Computed values

Within r²SCAN+rVV10, P-3m1 Ho2O2Se(0001) on Fm-3m KBr(100) is found to have a work of separation of 0.340 J/m², a shortest distance across of 2.87 Å and an interface dipole of 0.732 eV.

Within r2SCAN meta-GGA, PuPt$_{4}$Au (space group F$\bar{4}$3m, no. 216) is found to have a volume of 17.9 Å³ per atom.

Within DFT (PBEsol), La$_{2}$Cu$_{2}$Au$_{3}$ (space group C2/m, no. 12) is found to have a volume of 20.1 Å³ per atom.

Within rev-vdW-DF2, bismuth monosulfide (BiS) (space group P$\bar{3}$m1, no. 164) (under +2.4% shear between [1$\bar{1}$00] and [0001]) (remark: doubtful) is found to have a density of states within about 0.4 eV of the Fermi level of 0.162 states/eV per atom.

Within r²SCAN+rVV10 with HSE06 band edges, AlB2-type YSi$_{2}$ (10$\bar{1}$0) on top of orthorhombic Sr$_{3}$Sn$_{2}$O$_{7}$ (100) (remark: this method failed a lab check: a barrier's change between two metals on one substrate) is found to have an electron barrier of -0.113 eV and a hole barrier of 4.24 eV.

Nb$_{4}$CN$_{3}$ (space group P$\bar{3}$m1, no. 164) was studied in HSE06 hybrid DFT, where its calculated band gap equals 0.00 eV.

La$_{4}$MgMo$_{2}$O$_{12}$ (space group P$\bar{1}$, no. 2) was studied in r²SCAN+U (remark: without LO-TO splitting), where its top optical phonon equals 740 cm⁻¹.

RbCu$_{2}$CrS$_{4}$ (space group Ama2, no. 40) was studied in r2SCAN meta-GGA, where its nearest neighbours (Cr–S) equals 2.13 Å, its nearest neighbours (Cu–S) equals 2.27 Å and its nearest neighbours (Rb–S) equals 3.40 Å.

RbNaY$_{2}$Cl$_{8}$ (space group P2/m, no. 10) was studied in r²SCAN+rVV10 shifted to the HSE06 gap, where its refractive index at long wavelengths equals 1.67, its electronic permittivity equals 2.78, its refractive index at 589 nm equals 1.69, its birefringence at long wavelengths equals 0.069, its birefringence at 589 nm equals 0.076 and its Abbe number equals 40.

ScZrBi (space group I4/mmm, no. 139) was studied in vdW-DF2, where its energy of formation equals -0.34 eV per atom.

Within r²SCAN with HSE06 band edges, YAg on O-terminated diamond (001) (remark: this method failed its lab check) is found to have an electron barrier of 4.29 eV and a hole barrier of 1.01 eV.

Within HSE06 with spin–orbit coupling, the junction between GaP and Al$_{0.5}$Ga$_{0.5}$As$_{0.0625}$P$_{0.9375}$ on GaP(001) is found to have an electron barrier from the first layer into the second of -0.301 eV, a hole barrier from the first layer into the second of 0.231 eV, a calculated first layer's gap of 2.218 eV and a calculated second layer's gap of 2.148 eV.

Within DFT (PBEsol), Be3ZnSe4 (space group P-43m) (at 5 GPa) is found to have a lowest optical phonon at the zone centre (negative if imaginary) of 96.71 cm⁻¹.

Within r2SCAN meta-GGA, Sc$_{2}$Be$_{2}$C$_{2}$S (space group P6$_{3}$/mmc, no. 194) is found to have a density of 3.37 g/cm³, an energy above competing phases of 30 meV/atom and a cohesive energy of 5.81 eV/atom.

PbMoF$_{6}$ (space group R$\bar{3}$, no. 148) was studied in DFT (PBEsol), where its density of states within about 0.2 eV of the Fermi level equals 0.962 states/eV per atom, its spin polarisation near the Fermi level equals 100 % and its largest spin moment on one atom equals 1.233 μB.

Within r²SCAN+rVV10, C$_{3}$H$_{5}$CuIN$_{3}$S (space group P2$_{1}$/c, no. 14) is found to have an elastic constant (C11) of 22.7 GPa, an elastic constant (C12) of 15.0 GPa, an elastic constant (C13) of 8.9 GPa, an elastic constant (C22) of 17.7 GPa, an elastic constant (C23) of 6.4 GPa and an elastic constant (C33) of 40.3 GPa.

bismuth indate (BiInO$_{3}$) (space group Pnma, no. 62) was studied in r2SCAN meta-GGA, where its compliances at 0 K (S11) equals 6.18 1/TPa, its compliances at 0 K (S22) equals 7.83 1/TPa, its compliances at 0 K (S33) equals 6.55 1/TPa, its compliances at 0 K (S12) equals -2.58 1/TPa, its compliances at 0 K (S13) equals -1.62 1/TPa and its compliances at 0 K (S23) equals -2.62 1/TPa.

Experimentally, MgSnN2 (alloy, Fm-3m) has a band gap of 2.3 eV. β-NaFeO2-type magnesium tin nitride was studied in HSE06 hybrid DFT, where its calculated least direct gap equals 2.27 eV and its calculated band gap with spin-orbit coupling equals 2.27 eV.

Within DFT (PBEsol), BaZrCu (space group P4/nmm, no. 129) is found to have a bulk modulus of 40 GPa.

Within DFT (PBEsol), Si5C (space group I-4m2) (+2.25% biaxial strain in the (001) plane, other dimensions held) is found to have a density of states within about 0.2 eV of the Fermi level of 0.053 states/eV per atom, an energy relative to the unstrained cell of 12.65 meV/atom and a mean in-plane stress, positive in tension of 5.343 GPa.

LiPd6Pt (space group Fm-3m) was studied in r2SCAN meta-GGA, where its density equals 11.93 g/cm³, its energy above competing phases equals -7 meV/atom, its cohesive energy equals 4.17 eV/atom and its states at Fermi level equals 1.29 per eV per atom.

Within r²SCAN with the coupling to phonons, YPd$_{3}$S$_{4}$ (space group Pm$\bar{3}$n, no. 223) (spin-orbit: if heavy) is found to have a Sommerfeld coefficient γ in r2SCAN, with any correction for spin-orbit coupling of 17.41 mJ/(mol K²).

Within HSE06 with spin–orbit coupling, the junction between GaP and Al$_{0.1875}$Ga$_{0.8125}$As$_{0.125}$P$_{0.875}$ on Al$_{0.1875}$Ga$_{0.8125}$As$_{0.125}$P$_{0.875}$(001) is found to have an electron barrier from the first layer into the second of -0.0152 eV, a hole barrier from the first layer into the second of 0.0505 eV, a calculated first layer's gap of 2.14 eV and a calculated second layer's gap of 2.17 eV.

CsPbDyI$_{6}$ (space group P312, no. 149) was studied in r²SCAN+rVV10 (remark: 4f levels left out), where its energy above hull equals 46 meV/atom, its density equals 4.68 g/cm³ and its formation energy with spin-orbit coupling equals -1.298 eV/atom.

CaAgPb$_{2}$ (space group P4/nmm, no. 129) was studied in HSE06 hybrid DFT, where its shear modulus (Hill average) equals 11.01 GPa, its Young's modulus (Hill average) equals 30.38 GPa, its elastic constant C11 equals 55.23 GPa, its elastic constant C12 equals 36.08 GPa, its elastic constant C13 equals 35.19 GPa and its elastic constant C33 equals 54.22 GPa.

Sr$_{3}$Fe$_{2}$RuO$_{9}$ (space group P$\bar{3}$m1, no. 164) was studied in r²SCAN+U, where its net moment equals 0.40 μB per atom.

Zr2ZnAl2 (space group C2/m) was studied in r2SCAN meta-GGA, where its unscreened plasma energy of free electrons equals 2.74 eV, its least unscreened plasma energy over polarisations equals 2.25 eV, its lowest plasmon equals 15.52 eV, its sunlight absorbed by an opaque piece equals 47 %, its daylight through a 10 nm film equals 29 % and its width of hyperbolic range equals 0.00 eV.

A 2D form of silicon(IV) sulfide (SiS$_{2}$) (parallel bilayer, S-on-S stacking) was studied in PET-OMat-S+D3(BJ) (machine-learned potential), where its binding energy of the two layers equals 0.216 J/m².

Within r2SCAN meta-GGA, lanthanum monosilicate (La$_{2}$SiO$_{5}$) (space group C2/c, no. 15) (temp. 600 K) is found to have a lattice thermal conductivity of 1.2 W/(m K), an isotopically pure lattice thermal conductivity of 1.2 W/(m K), a lattice thermal conductivity in 100 nm grains of 1.1 W/(m K), a lattice thermal diffusivity of 0.49 mm²/s, an isochoric heat capacity of 2.45 MJ/(m³ K) and a heat capacity weighted anharmonic linewidth percent of frequency of 5.8.

Within r2SCAN meta-GGA, Ti2Ir3Sn2 (space group R3m) is found to have a states at Fermi level with spin-orbit coupling of 0.73 per eV per atom.

Sc7SiS5 (space group Cmcm) was studied in r2SCAN meta-GGA, where its mean Bader basin volume (Sc) equals 11.9 Å³, its mean Bader basin volume (Si) equals 33.2 Å³ and its mean Bader basin volume (S) equals 24.7 Å³.

CsRbNaSb (space group P-3m1) was studied in r²SCAN+rVV10, where its energy above hull equals 2 meV/atom, its cohesive energy equals 1.95 eV/atom, its density equals 3.55 g/cm³ and its formation energy with spin-orbit coupling equals -0.565 eV/atom.